compound  space group  system  functional  remark  result  measured
AuZn2Na3O6  C2/m  -  r2SCAN  -  energy above the hull (EAH) 0.0 meV per atom; cohesive energy (E_coh) 3.51 eV atom⁻¹; density ρ 6.19 g/cm^3; formation energy per atom including spin-orbit coupling -1.306 eV atom⁻¹  -
C38-type manganese aluminum germanide  -  -1.5% biaxial strain in the (001) plane  LDA  -  density of states N(E) averaged over approximately EF ± 0.2 eV 0.523 states/eV per atom; degree of spin polarisation around EF -13.88 %; maximum atom-resolved spin moment 2.164 Bohr magnetons  unstrained MnAlGe (P4/nmm): ordered moment = 1.4 μB (powder, for Mn, neutron diffraction)
tetragonal Ta5Ge3(110) with a D03 LaMg3(110) overlayer  -  -  r2SCAN+rVV10  -  ideal work of separation 2.78 J m⁻²; shortest nearest-neighbor distance across the interface 2.93 Å; ΔΦ (LaMg3 relative to Ta5Ge3) -0.410 eV  -
Ta2UOS6Cl6  P-1  -  r2SCAN+rVV10  -  per-atom electron population of the occupied U(6d) states 1.7; occupied U 6d band center relative to the valence band maximum -4.00 eV; per-atom electron population of the occupied U(5f) states 2.8; occupied U 5f band center relative to the valence band maximum -0.70 eV; per-atom electron population of the occupied Ta(5d) states 3.0; occupied Ta 5d band center relative to the valence band maximum -4.23 eV  -
InPtBa3  C2/m  -  r2SCAN  -  volume per atom 43.1 Å^3/atom  -
Zn2AgLa  Cmcm  -  r2SCAN  -  mean Bader effective charge QB of La 1.40 e; mean Bader effective charge QB of Ag -0.78 e; mean Bader effective charge QB of Zn -0.31 e  -
CaIn8Bi6  R-3  -  r2SCAN+rVV10  -  absolute value of the nuclear quadrupole coupling constant of bismuth 223 MHz; max. NQR freq. (Bi) 36.9 MHz  -
Al2BiSbO8  Cmmm  -  r2SCAN  -  specific heat at constant volume at 298 K 0.412 kJ/(kg K)  -
CaScIn2  P4/mmm  -  r2SCAN  -  bulk modulus B 52 GPa  -
TaTi2Si2  P4/mbm  -  r2SCAN  -  orbital-resolved DOS at EF for Ti 3d (eV⁻¹ per Ti atom) 0.64; orbital-resolved DOS at EF for Ta 5d (eV⁻¹ per Ta atom) 0.48; orbital-resolved DOS at EF for Si 3p (eV⁻¹ per Si atom) 0.090  -
Pd8GeTe2  R3c  -  r2SCAN, harmonic  -  highest frequency in the r²SCAN phonon dispersion 219 1/cm; lowest cell-doubling phonon frequency (r2SCAN, negative if imaginary) 20 1/cm; r2SCAN ratio of the top to the bottom of the first phonon gap (1 if gapless) 1.04; r2SCAN rms vibrational amplitude of Te per Cartesian direction at 0 K 0.0372 Å; average vibrational frequency of Te (r2SCAN) 120 1/cm; ⟨F⟩_Te (r²SCAN) 126 N/m  -
a-In–Ga–Zn–O (14.3 at.% In, 14.3 at.% Ga, 14.3 at.% Zn and 57.1 at.% O)  -  Ir_Ga center  HSE06  this method missed its lab check; a learned potential made the glass  σ of the vertical level E − EV over sites, q = +2 → +1 0.21 eV; σ of the vertical level E − EV over sites, q = +1 → +2 0.23 eV; σ of the vertical level E − EV over sites, q = 0 → +1 0.16 eV; σ of the vertical level E − EV over sites, q = -1 → 0 0.31 eV; σ of the vertical level E − EV over sites, q = -2 → -1 0.41 eV  -